According to r²SCAN, NpBa3N4 in Pmn21, orthorhombic has an average Ba Bader charge of 1.37 e, an average Np Bader charge of 2.14 e and an average N Bader charge of -1.57 e. At the r²SCAN level, K3VO10S2 in P21, monoclinic shows a centre of the most intense infrared absorption band of 1176 cm⁻¹, an infrared intensity I_IR of the strongest IR-active phonon of 814 km/mol, an IR intensity summed over all modes of 6760 km/mol and a highest LO frequency of the IR-active modes of 1295 cm⁻¹. According to r2SCAN + spin-orbit coupling, holes in Cs2ZrO3 in Cmcm has a thermopower S with 1e+18 carriers/cm³ at 300 K of 759 μV/K, a thermopower S with 1e+19 carriers/cm³ at 300 K of 561 μV/K, a thermopower S with 1e+20 carriers/cm³ at 300 K of 365 μV/K and a thermopower S with 1e+21 carriers/cm³ at 300 K of 182 μV/K. At the HSE06 level, AlCuCl4 in Pna21, orthorhombic shows a calculated largest energy gap near the Fermi level of 4.591 eV and a calculated occupied-unoccupied gap of 4.591 eV. Experimentally, AlCuCl4 (P-42c) has an optical gap of 4.39 eV (powder, diffuse reflectance). At the r2SCAN+rVV10 level, non-crystalline Ge28Sb19Te28Se25 (at.%) (remark: a learned potential made the glass) shows a harmonic c_V at 500 K of 0.249 J/g·K and a harmonic c_V at 600 K of 0.250 J/g·K. At the r²SCAN level, the (101) facet of Ir2BaB2 in I4/mmm, tetragonal (top layer B, then Ir) shows a specific surface energy of 1.50 J/m². According to BEEF-vdW, CoRu3NbHf3 in Amm2, orthorhombic (same cell size and shape as Ti3NbRu3Co) has a calculated bandgap energy of 0.00 eV. At the r²SCAN level, RuSmC2 in Cmcm, orthorhombic shows a bulk modulus of 177 GPa.